Calculated properties

When FeMg10O11 (space group P-1) is calculated with r2SCAN+U, the mean Bader basin volume (Mg) is 4.5 Å³, the mean Bader basin volume (Fe) is 9.1 Å³ and the mean Bader basin volume (O) is 13.9 Å³. When a random alloy of Cu2ZnSi0.083Ge0.917Te4 (space group I-42m) is calculated with r2SCAN+rVV10, the mean nearest neighbour distances (Si–Te) is 2.56 Å and the mean nearest neighbour distances (Ge–Te) is 2.63 Å. When Hf2MgSrO6 (space group P2_1/m) (spin polarization neglected) is calculated with r2SCAN+U, the volume is 13 Å³/atom. When ordered Ba0.5Sr0.5C2 (space group Cm) (1/1 SL) is calculated with HSE06, the density is 3.548 g/cm³, the mean distance to the nearest neighbour is 1.782 Å, the lattice constant a is 7.887 Å, the lattice constant b is 4.244 Å, the lattice constant c is 8.027 Å and the β of the conventional cell is 108.0 °. We ran r2SCAN on UScS3 (space group Cmcm) and found that its mean Bader charge (Sc) is 1.84 e, its mean Bader charge (U) is 1.96 e and its mean Bader charge (S) is -1.27 e. When CuIrBa2 (space group R3m) is calculated with PBEsol + spin-orbit coupling, the plasma energy is 1.9 eV, the root mean square Fermi speed is 0.37 ×10⁶ m/s, the states of both spins at Fermi level is 0.34 per eV per atom, the electron phonon coupling lambda is 0.09, the transport electron phonon coupling is 0.09 and the phonon energy below which half of the transport coupling lies is 8.7 meV. We ran PBEsol on BaNi2Si (space group R3m) and found that its volume is 20 Å³/atom. We ran WC on SnAlTa (space group Imma) and found that its transverse speed of sound in a polycrystal is 2.410 km/s and its elastic Debye temperature is 283.4 K. We ran r2SCAN+rVV10 on Th2AsI2 (space group P-3m1) and found that its field gradient Vzz (Th) is -1.53 ×10²¹ V/m², its field gradient's asymmetry (Th) is 0.00, its quadrupole coupling size (Th) is 115 MHz, its highest NQR line (Th) is 34.6 MHz, its field gradient Vzz (As) is 2.98 ×10²¹ V/m² and its field gradient's asymmetry (As) is 0.00. We ran r2SCAN+U on Cs2NaUCl6 (space group Fm-3m) and found that its other spins edge below the valence band top is 3.36 eV and its other spins edge above the conduction band bottom is 0.18 eV. When MnMgGe2O6 (space group C2/c) is calculated with r2SCAN+U, the highest phonon frequency is 893 cm-1, the highest longitudinal phonon frequency at gamma is 884 cm-1, the mean phonon frequency is 392 cm-1, the Debye temperature of the mean phonon frequency is 753 K, the widest phonon gap is 76 cm-1 and the zero point energy is 73.0 meV/atom. When ReBaO4 (space group I4_1/a) is calculated with r2SCAN, the quadrupole coupling size (Re) is 294 MHz, the highest NQR line (Re) is 88.1 MHz, the field gradient Vzz (O) is 4.76 ×10²¹ V/m², the field gradient's asymmetry (O) is 0.86, the quadrupole coupling size (O) is 2.95 MHz and the highest NQR line (O) is 0.798 MHz. When La4Al (space group I4/m) is calculated with r2SCAN, the width of hyperbolic range is 0.00 eV and the mean interband ε2 from 800 to 2500 nm is 59. We ran r2SCAN on AgTeO3 (space group P2_1/m) and found that its mean electron mass is 2.67 m_e. We ran r2SCAN on Zr migration by the interstitial mechanism in ZnSe (zinc-blende, charge +2, unpaired electrons: 2) (remark: The search reached its limit of time before it had tried every likely hop, so a lower path is likelier than usual; If the spin changes on the way, to 0 unpaired electrons, the barrier in r2SCAN could be as low as 0.74 eV; If the spin changes on the way, to 0 unpaired electrons, the barrier in HSE06 could be as low as 0.90 eV; this method missed its lab check) and found that its migration barrier (in all three dimensions) is 1.31 eV. When a Sn-on-Sr antisite (SnSr) in SnSr2S4 (space group Ama2) (Wyck. 4b, frac. coords. 0.25 0.19 0.46) is calculated with r2SCAN+rVV10 with HSE06 band edges (remark: further charges may be stable), the transition level above valence band (+2/+1) is 0.86 eV, the transition level below conduction band (+2/+1) is 2.75 eV, the transition level above valence band (+1/0) is 0.90 eV and the transition level below conduction band (+1/0) is 2.71 eV. We ran r2SCAN+rVV10 on Ca2Ba2SbAsO (space group I4mm) and found that its calculated least direct gap is 0.70 eV and its calculated band gap with spin-orbit coupling is 0.53 eV. When Ga3BaSi (space group I4mm) is calculated with PBEsol, the density of states within about 0.2 eV of the Fermi level is 0.211 states/eV per atom, the shear modulus (Hill average) is 41.59 GPa, the Young's modulus (Hill average) is 101.3 GPa, the elastic constant C11 is 101.1 GPa, the elastic constant C12 is 43.21 GPa and the elastic constant C13 is 35.68 GPa. When the vacancy–Cl complex (VAl–ClO) in α-aluminum(III) oxide is calculated with HSE06 (remark: Cl_O–v_Al(+2) can rearrange into a lower defect; Cl_O–v_Al can rearrange into a lower defect), the transition level above valence band (+2/+1) is 0.95 eV and the transition level below conduction band (+2/+1) is 7.16 eV. When a substitutional Be impurity at the B site (BeB) in ordered AgBSe0.5S1.5 (space group C2) is calculated with HSE06, the transition level above valence band (0/-1) is 0.18 eV and the transition level below conduction band (0/-1) is 2.56 eV. When MgO (space group Ibam) is calculated with r2SCAN, the volume is 11 Å³/atom. In experiments on MgO (Fm-3m), the volume is 9.35 Å³/atom (300 K, diffraction). When ZnSn2PbSe4 (space group P2/m) is calculated with PBEsol, the volume is 25 Å³/atom. We ran HSE06 on ordered GaP0.25Sb0.75 (space group R3m) and found that its energy of formation is -0.3 eV/atom. When the (001) facet of Rh2BaGe4S6 (space group Pbca) (GeS-terminated, with Ge beneath) is calculated with r2SCAN, the outer atoms move out from slab middle (Ge) is 0.02 Å and the outer atoms move out from slab middle (S) is -0.11 Å. We ran r2SCAN+rVV10 on Pm-3m MgAu(110) on I41/amd Sn(100) and found that its work of separation is 1.31 J/m², its shortest distance across is 2.76 Å and its contact potential is -0.03 eV. We ran r2SCAN on cubic perovskite NbSrO3 (space group Pm-3m) (at 5 gigapascals) and found that its lattice constant a is 4.005 Å, its density is 5.908 g/cm³, its mean distance to the nearest neighbour is 2.168 Å, its shortest distance from O to its first shell of neighbours is 2.002 Å, its longest distance from O to its first shell of neighbours is 2.002 Å and its change in volume is -2.470 %. Measurements on NbSrO3 (cubic perovskite, Pm-3m) at ambient pressure find a = 4.023 Å. When PdRuYSi2 (space group I-4m2) is calculated with r2SCAN, the permittivity at 633 nm (ε1) is -7.1 and the permittivity at 633 nm (ε2) is 21. We ran r2SCAN+rVV10 on B3 BeTe (110) covered by B2 NdCd (110) (remark: this method failed a lab check: work of separation) and found that its work of separation is 1.25 J/m². We ran r2SCAN on GaNbIr2 (space group P4/mmm) and found that its states at the Fermi level is 0.39 per eV per atom. We ran BEEF-vdW on GaPd2Mg2 (space group Immm) and found that its volume is 18 Å³/atom. We ran r2SCAN on InAg2Sb (space group R-3m) and found that its density is 8.381 g/cm³, its mean distance to the nearest neighbour is 2.912 Å, its lattice constant a is 4.678 Å, its lattice constant c is 14.18 Å and its mean distance from the Ag site to its 6 nearest neighbours is 2.955 Å. We ran LDA on Cs2LiRhF6 (space group Fm-3m) and found that its volume is 14 Å³/atom.